formula  symmetry  functional  result  measured
olivine-type Mn2SiS4  Pnma, orthorhombic  hybrid HSE06, at 300 K with vibrations  volume at 300 K with vibrations by HSE06 20.35 Å³ per atom  volume 20.00 Å³/atom (diffraction)
chalcopyrite LiAlTe2  -  first-order quasi-harmonic phonons in HSE06 (with r2SCAN's k-mesh correction)  volume at 300 K with vibrations by HSE06 30.41 Å³ per atom; share of the positive part of the expansion at 300 K that modes with a negative Grüneisen parameter cancel, by HSE06 10 %  -